Within r2SCAN, Y2TiPt3Al4 in No. 115 is found to have a density of electronic states g(E) within roughly 0.4 eV on either side of the Fermi level of 0.642 states/eV per atom. Within MGGAC, Ca3Cu2O4Br2 in No. 139 is found to have a density of electronic states g(E) within roughly 0.4 eV on either side of the Fermi level of 0.142 states/eV per atom. Cu substituting for Si in Mn3Si in Fm-3m (1 in 8) was studied in r2SCAN+rVV10 (remark: doubtful: the cells may be in different spin or electronic states, so their differences needn't come from the stated change), where its density of electronic states g(E) within roughly 0.4 eV on either side of the Fermi level equals 0.670 states/eV per atom, its spin polarization near the Fermi level equals -22.89 %, its net spin magnetic moment per cell equals 69.48 μ_B and its largest on-site spin moment equals 3.274 μ_B. Mn substituting for Pt (next to 8 Al, 2 Cu and 1 Pt) in Pt2NiCuAl6 in Cm (1 in 6) was studied in MS-PBEl, where its density of electronic states g(E) within roughly 0.4 eV on either side of the Fermi level equals 0.292 states/eV per atom. NbMoO5 in No. 129 was studied in r2SCAN, where its density of electronic states g(E) within roughly 0.4 eV on either side of the Fermi level equals 0.325 states/eV per atom. TaPt4Zn3 in No. 123 was studied in r2SCAN, where its density of electronic states g(E) within roughly 0.4 eV on either side of the Fermi level equals 0.319 states/eV per atom. Within r2SCAN, Sn3CdZn2O6 in No. 156 is found to have a density of electronic states g(E) within roughly 0.4 eV on either side of the Fermi level of 0.173 states/eV per atom. CaIr2RhAl4 in No. 166 was studied in r2SCAN+SOC, where its density of electronic states g(E) within roughly 0.4 eV on either side of the Fermi level equals 0.239 states/eV per atom. Lanthanum-site gadolinium (Gd_La) in LaNi4Ge2 in No. 140 (substitution level 1/4) was studied in PBEsol, where its density of electronic states g(E) within roughly 0.4 eV on either side of the Fermi level equals 0.684 states/eV per atom, its spin polarization near the Fermi level equals -0.94 %, its net spin magnetic moment per cell equals 7.162 μ_B and its largest on-site spin moment equals 6.934 μ_B. Within BEEF-vdW, copper-site silver (Ag_Cu) in Ti2FePt2CuAl2 in No. 115 (substitution level 1/4) is found to have a density of electronic states g(E) within roughly 0.4 eV on either side of the Fermi level of 0.538 states/eV per atom, a spin polarization near the Fermi level of 17.10 %, a net spin magnetic moment per cell of 6.245 μ_B and a largest on-site spin moment of 1.680 μ_B. Within r2SCAN, Co4PdPtNi6 in No. 156 (superlattice with 1/1 periodicity) is found to have a density of electronic states g(E) within roughly 0.4 eV on either side of the Fermi level of 1.064 states/eV per atom, a spin polarization near the Fermi level of -74.25 % and a largest on-site spin moment of 2.098 μ_B. Within MS2, ordered MgTe0.5Se2.5 in No. 15 is found to have a density of electronic states g(E) within roughly 0.4 eV on either side of the Fermi level of 0.176 states/eV per atom. Within HISS, Hf substituting for V in A15 V3Pd in Pm-3n (1 in 24) is found to have a density of electronic states g(E) within roughly 0.4 eV on either side of the Fermi level of 0.613 states/eV per atom. Within WC, La5Sb3 in No. 193 is found to have a density of electronic states g(E) within roughly 0.4 eV on either side of the Fermi level of 1.055 states/eV per atom. Within r2SCAN, tetrataenite (NiFe) is found to have a density of electronic states g(E) within roughly 0.4 eV on either side of the Fermi level of 0.620 states/eV per atom, a spin polarization near the Fermi level of -56.80 % and a largest on-site spin moment of 2.951 μ_B. As measured, NiFe (alloy, Fm-3m) has an ordered moment of 2.6 μB (for Fe, neutron diffuse scattering). NiCu5 in No. 12 was studied in optB88-vdW, where its density of electronic states g(E) within roughly 0.4 eV on either side of the Fermi level equals 0.434 states/eV per atom. Pt2InF8 in No. 12 ((010) biaxial strain, ε = +2%) was studied in HSE06, where its density of electronic states g(E) within roughly 0.4 eV on either side of the Fermi level equals 0.162 states/eV per atom. Within r2SCAN, ZrNbZn6 in Cmmm (P4/mmm order) is found to have a density of electronic states g(E) within roughly 0.4 eV on either side of the Fermi level of 0.483 states/eV per atom. ordered ZrAsTe0.5Se0.5 in No. 44 was studied in rev-vdW-DF2, where its density of electronic states g(E) within roughly 0.4 eV on either side of the Fermi level equals 0.215 states/eV per atom. Y8ON in No. 5 (superlattice with 1/1 periodicity) was studied in r2SCAN-L, where its density of electronic states g(E) within roughly 0.4 eV on either side of the Fermi level equals 1.337 states/eV per atom. CaFeNiSi2 in No. 5 was studied in HSE06, where its density of electronic states g(E) within roughly 0.4 eV on either side of the Fermi level equals 0.348 states/eV per atom. Bi substituting for Mo (site 1 of 3) in Mo3VS3Te5 in P1 (1 in 6) was studied in LDA, where its density of electronic states g(E) within roughly 0.4 eV on either side of the Fermi level equals 0.510 states/eV per atom. Ag12In3Bi in No. 229 (uniaxially strained by -2.4% along [001]) was studied in PBEsol (remark: doubtful: the k-mesh, or the interpolation on it, may be too coarse), where its density of electronic states g(E) within roughly 0.4 eV on either side of the Fermi level equals 0.299 states/eV per atom. RuNi7Ge4 in No. 164 was studied in HSE06, where its density of electronic states g(E) within roughly 0.4 eV on either side of the Fermi level equals 0.398 states/eV per atom. Within r2SCAN+SOC, Ir6Zn3ZrAl2 in No. 71 ((100) biaxial strain, ε = -1.5%) is found to have a density of electronic states g(E) within roughly 0.4 eV on either side of the Fermi level of 0.227 states/eV per atom. Within r2SCAN+SOC, La2ScPt3Si4 in P-4m2 is found to have a density of electronic states g(E) within roughly 0.4 eV on either side of the Fermi level of 0.394 states/eV per atom. Within r2SCAN, ZrRu6Si4 in No. 187 is found to have a density of electronic states g(E) within roughly 0.4 eV on either side of the Fermi level of 0.789 states/eV per atom. Within HSE06, a neutral boron interstitial defect (B_i) in IrAu2Zn5 in No. 12 (32-atom supercell) is found to have a density of electronic states g(E) within roughly 0.4 eV on either side of the Fermi level of 0.225 states/eV per atom. Pt2Pd8Bi in No. 12 was studied in optPBE-vdW, where its density of electronic states g(E) within roughly 0.4 eV on either side of the Fermi level equals 1.243 states/eV per atom. N substituting for O in La3SnO in R-3m (1 in 7) was studied in r2SCAN, where its density of electronic states g(E) within roughly 0.4 eV on either side of the Fermi level equals 0.850 states/eV per atom. Within MS-B86bl, Nb2CoIrNi8 in No. 115 (superlattice with 1/1 periodicity) is found to have a density of electronic states g(E) within roughly 0.4 eV on either side of the Fermi level of 0.759 states/eV per atom, a spin polarization near the Fermi level of -14.56 % and a largest on-site spin moment of 1.755 μ_B. WNbZrSnS8 in No. 2 was studied in PBEsol, where its density of electronic states g(E) within roughly 0.4 eV on either side of the Fermi level equals 0.360 states/eV per atom, its Hill-averaged shear modulus GH equals 27.80 GPa, its Young's modulus E in the Hill approximation equals 66.31 GPa, its Poisson's ratio (Voigt–Reuss–Hill average) equals 0.193, its speed of sound (longitudinal, polycrystalline) equals 3.906 km/s and its vt (polycrystal) equals 2.410 km/s.